Values from experiment

- Zn4B6SO12 (I-43m, Z = 2, 180 K, diffraction): conventional cell volume (measured) 445.1 Å³, or 9.68 Å³ per atom
- CoBMo (Pnma, Z = 4, diffraction): conventional cell volume (measured) 124.7 Å³, or 10.39 Å³ per atom
- Pu (P21/m, 16 atoms per cell, diffraction): conventional cell volume (measured) 320.6 Å³, or 20.04 Å³ per atom
- UNBr (PbFCl type, P4/nmm, Z = 2): conventional cell volume (measured) 123.7 Å³, or 20.61 Å³ per atom